Calculated properties

formula	symmetry	case	theory	remark	result	measured
Ta₃Be₂B₄	C2/m	-	r2SCAN meta-GGA	-	energy above the hull (EAH) 0.0 meV per atom; atomisation energy per atom 6.99 eV per atom; density of states at the Fermi level 0.17 per eV per atom; Sommerfeld parameter γ from the bare DOS at EF 3.51 mJ/(mol K²); mass density 11.64 g/cc; formation enthalpy with spin-orbit coupling -0.733 eV per atom	-
Sm₂Co₃Ge₅	Ibam	-	r2SCAN meta-GGA	-	energy above the hull (EAH) 0.0 meV per atom; density of states at the Fermi level 0.49 per eV per atom; Sommerfeld parameter γ from the bare DOS at EF 11.6 mJ/(mol K²); mass density 8.45 g/cc; total magnetic moment μ_tot excluding 4f electrons 0.92 μB per formula unit	-
C₈H₈CoN₄O₂S₂	P2₁/c	-	r²SCAN+rVV10	-	vibrational entropy at 50 K 35 J/(mol K); vibrational entropy at 100 K 105 J/(mol K); vibrational entropy at 200 K 230 J/(mol K); vibrational entropy at 298 K 335 J/(mol K); vibrational entropy at 600 K 585 J/(mol K); vibrational entropy at 1000 K 825 J/(mol K)	-
LaTeO₄F	C2/m	-	r2SCAN meta-GGA	-	vibrational entropy at 50 K 23.8 J/(mol K); vibrational entropy at 100 K 65.1 J/(mol K); vibrational entropy at 200 K 135.8 J/(mol K); vibrational entropy at 298 K 187.6 J/(mol K); vibrational entropy at 600 K 294.7 J/(mol K); vibrational entropy at 1000 K 379.4 J/(mol K)	-
Co2GaAl	P4/mmm	-	r2SCAN meta-GGA	-	energy above the hull (EAH) 0.0 meV per atom; atomisation energy per atom 4.34 eV per atom; density of states at the Fermi level 0.29 per eV per atom; Sommerfeld parameter γ from the bare DOS at EF 2.68 mJ/(mol K²); mass density 7.75 g/cc	-
V6Mo5Al	Immm	-	r2SCAN meta-GGA	-	energy above the hull (EAH) 14 meV per atom; atomisation energy per atom 5.15 eV per atom; density of states at the Fermi level 0.69 per eV per atom; Sommerfeld parameter γ from the bare DOS at EF 19.7 mJ/(mol K²); mass density 7.87 g/cc	-
LuRhIn	Pnma	-	r2SCAN meta-GGA	-	energy above the hull (EAH) 7 meV per atom; atomisation energy per atom 4.87 eV per atom; density of states at the Fermi level 0.44 per eV per atom; Sommerfeld parameter γ from the bare DOS at EF 3.09 mJ/(mol K²); mass density 10.73 g/cc	-
Co₃PdNi₄	C2/m	-	PBEsol+DMFT	-	linear specific heat coefficient γ 182.08 mJ/(mol K²)	-
Sr4Rh2Au2CN	I4/mmm	-	PBEsol+DMFT	-	linear specific heat coefficient γ 7.55 mJ/(mol K²)	-
SrEuCu₂Sn₄	Amm2	-	r2SCAN meta-GGA	-	energy above the hull (EAH) 0.0 meV per atom; atomisation energy per atom 3.58 eV per atom; density of states at the Fermi level 0.36 per eV per atom; Sommerfeld parameter γ from the bare DOS at EF 6.88 mJ/(mol K²); mass density 7.01 g/cc; formation enthalpy with spin-orbit coupling -0.477 eV per atom	-
NbV₃Mo₆	P1̄	-	r2SCAN meta-GGA	-	energy above the hull (EAH) 45 meV per atom; atomisation energy per atom 5.51 eV per atom; density of states at the Fermi level 0.59 per eV per atom; Sommerfeld parameter γ from the bare DOS at EF 13.9 mJ/(mol K²); mass density 9.03 g/cc	-
HfTi₆Mn₂	C2/m	-	r2SCAN meta-GGA	-	energy above the hull (EAH) 18 meV per atom; atomisation energy per atom 4.59 eV per atom; density of states at the Fermi level 0.86 per eV per atom; Sommerfeld parameter γ from the bare DOS at EF 18.18 mJ/(mol K²); mass density 6.64 g/cc; formation enthalpy with spin-orbit coupling -0.049 eV per atom	-
BaLaCuO₄	I4mm	+3% (001) biaxial strain	PBEsol+DMFT	-	linear specific heat coefficient γ 4.816 mJ/(mol K²)	-
Mg2AsN3	Cmc21	-	r²SCAN, harmonic	-	band-edge frequency ratio f_upper/f_lower of the first phononic bandgap calculated with r2SCAN (1 if no gap exists) 1.07; zero-point energy (r2SCAN) 82.0 meV per atom; vibrational entropy S_vib at 298 K (r2SCAN) 85.8 J/(mol K)	-
amorphous (La₂O₃)₀.₄₄₃(Al₂O₃)₀.₂₉₆(ZrO₂)₀.₂₆₁	-	-	r²SCAN+rVV10	a learned potential made the glass	vibrational entropy at room temperature 2.56 k_B per atom; zero-point energy (ZPE) 65.7 meV per atom	-
Co₉Te₁₆	P2/m	-	r2SCAN meta-GGA	-	energy above the hull (EAH) 17 meV per atom; atomisation energy per atom 3.30 eV per atom; density of states at the Fermi level 0.38 per eV per atom; Sommerfeld parameter γ from the bare DOS at EF 22.5 mJ/(mol K²); mass density 7.65 g/cc; formation enthalpy with spin-orbit coupling -0.142 eV per atom	-
La₅Ge₂Bi	I4/mcm	-	r2SCAN meta-GGA	-	energy above the hull (EAH) 17 meV per atom; atomisation energy per atom 4.62 eV per atom; density of states at the Fermi level 0.77 per eV per atom; Sommerfeld parameter γ from the bare DOS at EF 14.56 mJ/(mol K²); mass density 6.83 g/cc; formation enthalpy with spin-orbit coupling -0.898 eV per atom	-
ZnCr₂Te₄	Fd3̄m	-	r²SCAN+rVV10	-	energy above the hull (EAH) 0.0 meV per atom; atomisation energy per atom 3.22 eV per atom; density of states at the Fermi level 0.02 per eV per atom; Sommerfeld parameter γ from the bare DOS at EF 0.42 mJ/(mol K²); mass density 6.19 g/cc; formation enthalpy with spin-orbit coupling -0.472 eV per atom	-
ScAl2Si2	P-3m1	-	PET-OMAD-S (machine-learned potential)	-	lowest optical-branch frequency at the BZ center (negative for an imaginary mode) 159.2 1/cm; orientation-averaged linear thermal expansion coefficient αL(300 K) 11.19 10⁻⁶/K; macroscopic Grüneisen parameter at room temperature 1.409; isobaric heat capacity at room temperature 110.30 J/(mol K); third-law entropy at 298.15 K 122.70 J/(mol K)	-
BaN2F	Pmmn	-	r2SCAN meta-GGA	-	energy above the hull (EAH) 68 meV per atom; atomisation energy per atom 4.88 eV per atom; density of states at the Fermi level 0.05 per eV per atom; Sommerfeld parameter γ from the bare DOS at EF 0.44 mJ/(mol K²); mass density 4.44 g/cc	-
Gd₂Zn(SO₄)₂(TeO₃)₂	P1̄	-	r2SCAN meta-GGA	-	vibrational entropy at 50 K 40 J/(mol K); vibrational entropy at 100 K 132 J/(mol K); vibrational entropy at 200 K 300 J/(mol K); vibrational entropy at 298 K 435 J/(mol K); vibrational entropy at 600 K 733 J/(mol K); vibrational entropy at 1000 K 981 J/(mol K)	-
UCuSn	P6₃/mmc	-	r2SCAN meta-GGA	-	energy above the hull (EAH) 5 meV per atom; atomisation energy per atom 4.41 eV per atom; density of states at the Fermi level 0.35 per eV per atom; Sommerfeld parameter γ from the bare DOS at EF 2.46 mJ/(mol K²); mass density 10.24 g/cc; formation enthalpy with spin-orbit coupling -0.191 eV per atom	Sommerfeld coefficient = 53.1 mJ/(mol K²) (CaIn2 type, low-temperature C/T, lowest T or extrapolated to 0 K)
ScCo4Sn4Ge2	I-42m	-	r2SCAN meta-GGA	-	energy above the hull (EAH) 84 meV per atom; atomisation energy per atom 4.11 eV per atom; density of states at the Fermi level 0.44 per eV per atom; Sommerfeld parameter γ from the bare DOS at EF 11.4 mJ/(mol K²); mass density 8.04 g/cc; formation enthalpy with spin-orbit coupling -0.131 eV per atom	-
VMnSb	F4̄3m	-	r2SCAN meta-GGA	-	energy above the hull (EAH) 69 meV per atom; atomisation energy per atom 3.68 eV per atom; density of states at the Fermi level 0.43 per eV per atom; Sommerfeld parameter γ from the bare DOS at EF 3.03 mJ/(mol K²); mass density 6.69 g/cc; formation enthalpy with spin-orbit coupling -0.193 eV per atom	-
YGa₂Al₂	I4/mmm	-	r2SCAN meta-GGA	-	energy above the hull (EAH) 27 meV per atom; atomisation energy per atom 3.83 eV per atom; density of states at the Fermi level 0.41 per eV per atom; Sommerfeld parameter γ from the bare DOS at EF 4.90 mJ/(mol K²); mass density 4.98 g/cc	-
LaNi	Cmcm	temperature: 1100, phases: both	r2SCAN meta-GGA	-	melting enthalpy ΔHm at 1100 K from first-principles molecular dynamics 19.4 kJ/mol; ΔV/Vs (solid → liquid, 1100 K, AIMD) 1.9 %; AIMD melt density at 1100 K 6.72 g/cc; atomic diffusivity D_avg (melt, 1100 K, AIMD) 1.9 10⁻⁵ cm²/s; liquid-phase Fermi-level density of states N(EF) at 1100 K from first-principles MD 0.87 per eV and atom; volume of the crystal at 1100 K from ab initio molecular dynamics 23.97 Å³ per atom	-
CuSc₃O₆	R3	-	harmonic phonons (r²SCAN, with PBEsol+U's Born charges)	-	band-edge frequency ratio f_upper/f_lower of the first phononic bandgap calculated with r2SCAN (1 if no gap exists) 1; zero-point energy (r2SCAN) 66.9 meV per atom; vibrational entropy S_vib at 298 K (r2SCAN) 168 J/(mol K); harmonic phonon specific heat Cph at 298 K using the r2SCAN functional 192 J/(mol K)	-
Sr₃BN₃	P4/mmm	-	r²SCAN, harmonic, at constant volume	-	harmonic phonon specific heat Cph at 298 K using the r2SCAN functional 139.3 J/(mol K)	-
D022 TiAl₃	-	-	PET-OMAD-S (machine-learned potential)	-	lowest optical-branch frequency at the BZ center (negative for an imaginary mode) 200.6 1/cm; orientation-averaged linear thermal expansion coefficient αL(300 K) 13.30 10⁻⁶/K; in-plane (⊥ c) coefficient of linear thermal expansion at room temperature 12.21 10⁻⁶/K; CTE ∥ c at room temperature 15.47 10⁻⁶/K; macroscopic Grüneisen parameter at room temperature 1.704; isobaric heat capacity at room temperature 89.96 J/(mol K)	linear thermal expansion coefficient = 14 10⁻⁶/K, linear thermal expansion coefficient = 10.65 10⁻⁶/K (293 to 1143 K), linear thermal expansion coefficient = 13.5 10⁻⁶/K, heat capacity = 90.48 J/(mol K) (powder, 298.15 K, adiabatic calorimetry)
Ce₅Fe₂B₆	R3̄m	-	r2SCAN meta-GGA	-	energy above the hull (EAH) 0.0 meV per atom; atomisation energy per atom 5.50 eV per atom; density of states at the Fermi level 0.93 per eV per atom; Sommerfeld parameter γ from the bare DOS at EF 28.5 mJ/(mol K²); mass density 7.20 g/cc	-
HfNbGeC	P3̄m1	-	r2SCAN meta-GGA	-	energy above the hull (EAH) 55 meV per atom; atomisation energy per atom 6.81 eV per atom; density of states at the Fermi level 0.35 per eV per atom; Sommerfeld parameter γ from the bare DOS at EF 3.32 mJ/(mol K²); mass density 9.80 g/cc; formation enthalpy with spin-orbit coupling -0.741 eV per atom	-
Sc2CuSe	Cmcm	-	r²SCAN, harmonic, at constant volume	-	harmonic phonon specific heat Cph at 298 K using the r2SCAN functional 94.4 J/(mol K)	-